Computed values

When H2MoO4 (phase not stated) is measured, the density is 3.11 g/cm³. r2SCAN+D4 gives monoclinic MoO₃·H₂O (No. 4) a mass density of 3.79 g/cm3.
Experiment gives Sr2Ge (Pnma) a = 8.13, b = 5.2, c = 9.58 Å (diffraction, on the paper's own axes). DFT-PBEsol gives Sr2Ge (Pnma) a mass density of 4.216 g/cm3, a mean nearest-neighbour (NN) spacing of 3.177 Å, an a-axis lattice constant of 8.013 Å, a unit cell dimension b of 5.123 Å, a c of 9.511 Å and a ⟨d⟩ from the Ge site to its 9 NNs of 3.378 Å.
DFT-r2SCAN predicts that monoclinic AgTi₆S₁₂ (No. 12) has a mass density of 3.36 g/cm3, an energy relative to competing phases of -2 meV atom⁻¹, a cohesive energy (E_coh) of 4.92 eV/atom and a total DOS at the Fermi energy of 0.36 per eV per atom.
DFT-PBE predicts that monoclinic LiBaMgAuAs₂ (No. 12) has a mass density of 5.99 g/cm3, an energy relative to competing phases of 67 meV atom⁻¹ and a cohesive energy (E_coh) of 3.11 eV/atom.
DFT-r2SCAN gives Mg2P2Se6 (R-3) a mass density of 3.86 g/cm3, an energy relative to competing phases of -97 meV atom⁻¹ and a cohesive energy (E_coh) of 3.27 eV/atom.
rev-vdW-DF2 predicts that monoclinic PdSe₂Br₆ (No. 12) has a mass density of 4.20 g/cm3 and an energy relative to competing phases of 84 meV atom⁻¹.
vdW-DF-cx predicts that monoclinic SrNI (No. 12) has a mass density of 4.54 g/cm3, an energy relative to competing phases of 90 meV atom⁻¹ and a total DOS at the Fermi energy of 0.35 per eV per atom.
DFT-r2SCAN gives rhombohedral GaAlO₃ (No. 148) a mass density of 5.30 g/cm3, an energy relative to competing phases of 13 meV atom⁻¹ and a cohesive energy (E_coh) of 5.68 eV/atom.
DFT-r2SCAN predicts that tetragonal AlCr₃N₄ (No. 139) has a mass density of 5.64 g/cm3, an energy relative to competing phases of 63 meV atom⁻¹ and a cohesive energy (E_coh) of 5.14 eV/atom.
In experiments on MgTe (phase not stated), the cohesive energy is 2.86 eV per atom (heats of formation). In experiments on MgTe (β, wurtzite, P63mc), the density is 3.81 g/cm³. DFT-PBE predicts that B3 MgTe has a mass density of 3.66 g/cm3, an energy relative to competing phases of -445 meV atom⁻¹ and a cohesive energy (E_coh) of 2.84 eV/atom.
DFT-r2SCAN predicts that rhombohedral Li₇BiO₆ (No. 146) has a mass density of 4.29 g/cm3, an energy relative to competing phases of 16 meV atom⁻¹ and a cohesive energy (E_coh) of 3.98 eV/atom.
r2SCAN+U predicts that monoclinic MnClF (No. 14) has a mass density of 3.52 g/cm3 and an energy relative to competing phases of 35 meV atom⁻¹.
DFT (LDA) predicts that orthorhombic Gd₂Mg₃Tl₃ (No. 69) has a mass density of 8.82 g/cm3 and a total DOS at the Fermi energy of 0.55 per eV per atom.
r2SCAN+rVV10 predicts that rhombohedral RbAcS₂ (No. 166) has a mass density of 4.81 g/cm3, an energy relative to competing phases of -126 meV atom⁻¹ and a cohesive energy (E_coh) of 4.89 eV/atom.
DFT-r2SCAN predicts that tetragonal Zr₄P₄S (No. 87) has a mass density of 4.80 g/cm3, an energy relative to competing phases of 61 meV atom⁻¹, a cohesive energy (E_coh) of 5.83 eV/atom and a total DOS at the Fermi energy of 0.29 per eV per atom.
DFT-PBE gives LiCrGe (F-43m) a mass density of 4.23 g/cm3, an energy relative to competing phases of 343 meV atom⁻¹, a cohesive energy (E_coh) of 3.04 eV/atom and a total DOS at the Fermi energy of 0.31 per eV per atom.
DFT-HSE06 predicts that rhombohedral Ba₃Tm₄O₉ (No. 146) has a mass density of 7.87 g/cm3 and an energy relative to competing phases of -8 meV atom⁻¹.
DFT-r2SCAN predicts that tetragonal Na₂HgGeSe₄ (No. 82) has a mass density of 4.56 g/cm3, an energy relative to competing phases of 24 meV atom⁻¹ and a cohesive energy (E_coh) of 2.79 eV/atom.
DFT-r2SCAN predicts that monoclinic Sr₂LuTaO₆ (No. 11) has a mass density of 7.55 g/cm3, an energy relative to competing phases of 37 meV atom⁻¹ and a cohesive energy (E_coh) of 6.74 eV/atom.
DFT-r2SCAN predicts that trigonal Bi₂Po (No. 164) has a mass density of 9.30 g/cm3, an energy relative to competing phases of 6 meV atom⁻¹, a cohesive energy (E_coh) of 2.34 eV/atom and a total DOS at the Fermi energy of 0.04 per eV per atom.
r2SCAN+rVV10 predicts that monoclinic LiAl₂Br₆Cl (No. 4) has a mass density of 2.87 g/cm3, an energy relative to competing phases of 50 meV atom⁻¹ and a cohesive energy (E_coh) of 3.32 eV/atom.
DFT-r2SCAN gives NaAgF2 (P63/mmc) a mass density of 5.31 g/cm3, an energy relative to competing phases of -1 meV atom⁻¹ and a cohesive energy (E_coh) of 3.48 eV/atom.
Measurements on BaH2 (Pnma) find a density of 4.21 g/cm³ (C29). DFT-r2SCAN gives orthorhombic BaH₂ (No. 62) a mass density of 4.17 g/cm3, an energy relative to competing phases of -225 meV atom⁻¹ and a cohesive energy (E_coh) of 2.87 eV/atom.
DFT-r2SCAN predicts that rhombohedral Re₂RuRh₂ (No. 160) has a mass density of 16.05 g/cm3, a cohesive energy (E_coh) of 6.55 eV/atom and a total DOS at the Fermi energy of 1.04 per eV per atom.
DFT-r2SCAN predicts that trigonal PdBe₂B (No. 164) has a mass density of 5.62 g/cm3, an energy relative to competing phases of 363 meV atom⁻¹, a cohesive energy (E_coh) of 4.46 eV/atom and a total DOS at the Fermi energy of 0.36 per eV per atom.
DFT-PBE gives cubic AgNiF₃ (No. 221) a mass density of 5.78 g/cm3, an energy relative to competing phases of 19 meV atom⁻¹ and a cohesive energy (E_coh) of 3.53 eV/atom.
DFT-r2SCAN predicts that orthorhombic CuTaS₂ (No. 62) has a mass density of 7.81 g/cm3, an energy relative to competing phases of 88 meV atom⁻¹ and a cohesive energy (E_coh) of 5.31 eV/atom.
DFT-r2SCAN gives hexagonal Ti₄Cd₅N₃ (No. 194) a mass density of 7.52 g/cm3, an energy relative to competing phases of 17 meV atom⁻¹, a cohesive energy (E_coh) of 4.23 eV/atom and a total DOS at the Fermi energy of 0.35 per eV per atom.
DFT (LDA) predicts that rhombohedral YbMgO₂ (No. 166) has a mass density of 8.61 g/cm3 and a total DOS at the Fermi energy of 0.23 per eV per atom.
r2SCAN+rVV10 predicts that Rb2NaAcCl6 (Fm-3m) has a mass density of 3.17 g/cm3, an energy relative to competing phases of 106 meV atom⁻¹ and a cohesive energy (E_coh) of 3.88 eV/atom.
DFT-r2SCAN gives BaHg2Bi2 (P-3m1) a mass density of 9.03 g/cm3, an energy relative to competing phases of 76 meV atom⁻¹, a cohesive energy (E_coh) of 1.91 eV/atom and a total DOS at the Fermi energy of 0.18 per eV per atom.
In the lab, SrCu2O2 (I41/amd) shows a density of 5.54 g/cm³ (single crystal, X-ray density, X-ray diffraction). DFT-r2SCAN gives tetragonal SrCu₂O₂ (No. 141) a mass density of 5.62 g/cm3, an energy relative to competing phases of 29 meV atom⁻¹ and a cohesive energy (E_coh) of 4.58 eV/atom.